Calculated properties

HSE predicts that TiSn2O4 (P42/mbc) (uniaxial [110] strain of +3%) has a calculated band gap of 2.03 eV. Measurements on unstrained TiSn2O4 (P42/mbc) find a band gap of 1.5 eV (powder, surface photovoltage spectroscopy).
HSE predicts that KAg2Be2F7 (R32) has a calculated band gap of 4.31 eV.
HSE predicts that CuSc3O (P4/mbm) has a calculated band gap of 0.00 eV.
GGA-PBEsol predicts that PbGe7 (I-42m) has a calculated band gap of 0.00 eV.
HSE gives RhCoBr6 (R-3) a calculated band gap of 0.00 eV.
r²SCAN gives LiSbP4O12 (C2/c) a calculated band gap of 5.36 eV.
optB88-vdW predicts that Nb4Se3S5 (Cm) has a calculated band gap of 0.00 eV.
HSE03 gives Pt3TaSe8 (C2/m) (uniaxial [001] strain of -0.8%) a calculated band gap of 0.00 eV.
HSE gives PbSrGeO5 (P-1) a calculated band gap of 2.77 eV.
HSE gives Cs2RbPuF6 (Fm-3m) a calculated band gap of 3.21 eV.
HSE gives RuSnBa2O6 (Fm-3m) a calculated band gap of 1.09 eV.
HSE gives FeRb4S4 (P42/nmc) a calculated band gap of 0.70 eV.